Computed values

monoclinic Ag1 Au3 Pd6 in P2₁/m was studied in r²SCAN, where its mean Bader basin volume (Pd) equals 15.3 Å³, its mean Bader basin volume (Ag) equals 15.2 Å³ and its mean Bader basin volume (Au) equals 17.4 Å³.
Within r²SCAN, trigonal Ac1 O6 Pu1 Zn1 in P312 is found to have an electron mass (in the ab plane) of 8.7 m_e and an electron mass (along c) of 5.3 m_e.
EuCuP in P63/mmc was studied in r²SCAN, where its electrons per atom (filled shells, Eu 5d) equals 1.7, its electrons per atom (filled shells, Eu 4f) equals 6.8, its band centre from the Fermi level (filled shells, Eu 4f) equals -0.33 eV, its electrons per atom (filled shells, Cu 3d) equals 9.7, its band centre from the Fermi level (filled shells, Cu 3d) equals -3.54 eV and its electrons per atom (filled shells, P 3p) equals 4.0.
Within r²SCAN, hexagonal Pt5 Th3 in P6̄2m is found to have an energy of formation of -1.32 eV/atom.
As measured, In2Se3 (R3m) has a volume of 27.25 Å³/atom (diffraction). Within r²SCAN, In2Se3 in R3m is found to have a volume of 28.5 Å³/atom.
Within r²SCAN, orthorhombic Ba2 O5 Ta1 in Pnma is found to have a field gradient Vzz (Ta) of -20.0 ×10²¹ V/m², a field gradient's asymmetry (Ta) of 0.56, a quadrupole coupling size (Ta) of 1535 MHz and a highest NQR line (Ta) of 318 MHz.
Within r²SCAN, tetragonal Cu2 Pt1 Zn1 in P4/mmm is found to have an electrons per atom (filled shells, Pt 5d) of 9.3, a band centre from the Fermi level (filled shells, Pt 5d) of -3.58 eV, an electrons per atom (filled shells, Cu 3d) of 9.8, a band centre from the Fermi level (filled shells, Cu 3d) of -2.98 eV, an electrons per atom (filled shells, Zn 3d) of 10 and a band centre from the Fermi level (filled shells, Zn 3d) of -7.59 eV.
orthorhombic Br4 Cs2 Zn1 in Pnma was studied in r²SCAN+rVV10, where its field gradient Vzz (Zn) equals 0.68 ×10²¹ V/m², its field gradient's asymmetry (Zn) equals 0.20, its quadrupole coupling size (Zn) equals 2.00 MHz and its highest NQR line (Zn) equals 0.597 MHz.
Within r²SCAN, PdTl2 in I4/mcm is found to have an energy of formation of -0.17 eV/atom.
hexagonal As1 Pt2(112̄2) in P6₃/mmc was studied in r²SCAN, where its work function equals 5.18 eV.
Pbam Ti9Se2(010) on P-3m1 La2O3(0001) was studied in r²SCAN+rVV10, where its shortest distance across equals 1.96 Å and its interface dipole equals 1.79 eV.
Within r²SCAN+rVV10, orthorhombic Ac3 Se2 Si1 in Immm is found to have a volume of 32.5 Å³/atom.
Within LDA, the (110) surface of Ta3WMn2 in P4/mmm (8.7 Å film) is found to have a density of states within about 0.2 eV of the Fermi level of 0.948 states/eV per atom.
Within r²SCAN + SOC, CB electrons in tetragonal Ag1 Cu1 In2 S4 in I4̄ (remark: The undoped crystal's own electrons and holes change the coefficient by 10 μV/K or more up to 10¹⁸ per cm³ at 600 K and up to 10¹⁹ at 900 K, and the second set's often at heavier doping and lower temperature too. Those values hang on the gap, and on giving electrons and holes the same relaxation time. r2SCAN usually makes a gap too narrow. HSE06 gives these bands a gap of 1.26 eV) is found to have a Seebeck coefficient at 600 K (doping 1e+18 per cm³) of -286 μV/K, a Seebeck coefficient at 600 K (doping 1e+19 per cm³) of -137 μV/K and a Seebeck coefficient at 600 K (doping 1e+20 per cm³) of -50 μV/K.
Within r²SCAN, orthorhombic F6 Hg1 Na2 in Pnnm is found to have a field gradient Vzz (Na) of 0.23 ×10²¹ V/m², a field gradient's asymmetry (Na) of 0.86, a quadrupole coupling size (Na) of 0.570 MHz and a highest NQR line (Na) of 0.318 MHz.
Within r²SCAN with HSE06 band edges, a Sm atom occupying a Sc lattice site in rhombohedral Ba3 O9 Sc4 in R3̄m (on the 6c site with fractional coordinates (0, 0, 0.16)) (remark: further charges may be stable; 4f levels left out) is found to have a transition level above valence band (0/-1) of 4.49 eV and a transition level below conduction band (0/-1) of 0.46 eV.
Within r²SCAN with HSE06 band edges, the MoZr/amorphous HfO₂ interface (remark: a learned potential made the glass; doubtful) is found to have a hole barrier of 4.30 eV.
Within r²SCAN+D3(BJ), triclinic C6 Cl4 F8 N2 O6 in P1̄ (remark: doubtful) is found to have a hole mass (harmonic mean over directions) of 2.659 m_e.
Within r²SCAN+rVV10, orthorhombic Cs2 Te5 in Cmcm (evaluated at temperature T = 300 K) is found to have a lattice thermal conductivity within one 100 nm grain (a) of 0.51 W/(m K), a lattice thermal conductivity within one 100 nm grain (b) of 0.39 W/(m K) and a lattice thermal conductivity within one 100 nm grain (c) of 0.77 W/(m K).
CsNaBr2 in P4/nmm was studied in r²SCAN+rVV10, where its volume equals 37.0 Å³/atom.
orthorhombic Ba2 Bi3 in Pnna was studied in r²SCAN+rVV10, where its states at the Fermi level equals 0.29 per eV per atom.
Mg2MoO4(SeO3) in P21 was studied in r²SCAN, where its energy above hull equals 5 meV/atom, its cohesive energy equals 5.03 eV/atom and its density equals 3.66 g/cm³.
rhombohedral Be1 Cd4 Te5 in R3m (uniaxial strain ∥ [0001]: +1%) was studied in r²SCAN, where its volume equals 32.9 Å³/atom.
monoclinic Cs2 Ge1 Hg1 S4 in C2 was studied in PET-OMat-S (machine-learned potential), where its lowest optical phonon at the zone centre (negative if imaginary) equals 31.18 cm⁻¹.
Fe11Ni9Si12 in Amm2 was studied in GGA-PBEsol, where its shear modulus equals 86 GPa and its Young's modulus equals 227 GPa.
Within HSE, a complex of S on a lattice site and B on a lattice site in c-Si is found to have a net spin moment (charge +1) of 0 μB and a net spin moment (charge 0) of 1 μB.
Within r²SCAN+rVV10 shifted to the HSE06 gap, thiourea (CH₄N₂S) in Pnma is found to have an onset of direct absorption at 1 per μm of 4.46 eV, a computed onset above band gap of 0.03 eV, an onset of direct absorption at 10 per μm of 4.66 eV, a direct absorption at 589 nm of 0.00 per μm and an efficiency of an ideal solar cell 0.5 μm thick by direct absorption of 0.0 %.
triclinic Ag3 In2 Zn2 in P1̄ was studied in r²SCAN, where its nearest neighbours (Zn–Zn) equals 2.57 Å, its nearest neighbours (Ag–Zn) equals 2.72 Å, its nearest neighbours (Zn–In) equals 2.76 Å and its nearest neighbours (Ag–In) equals 2.82 Å.
Within r²SCAN, rhombohedral Au2 Sc2 Zn15 in R3̄m is found to have a mean Bader charge (Sc) of 1.56 e, a mean Bader charge (Au) of -0.88 e and a mean Bader charge (Zn) of -0.09 e.
Within r²SCAN, tetragonal Al9 Pd2 Sr1 in I4₁/amd is found to have a states at the Fermi level per eV per atom of its element (Sr 4d) of 0.35, a states at the Fermi level per eV per atom of its element (Pd 4d) of 0.18 and a states at the Fermi level per eV per atom of its element (Al 3p) of 0.25.
Within r²SCAN, orthorhombic As4 Ba1 Ni2 in Fddd is found to have a net moment of 0.00 μB/atom.
rhombohedral Al1 B4 P5 in R3m was studied in PET-OMat-S (machine-learned potential) (remark: without LO-TO splitting), where its top optical phonon equals 780 cm-1.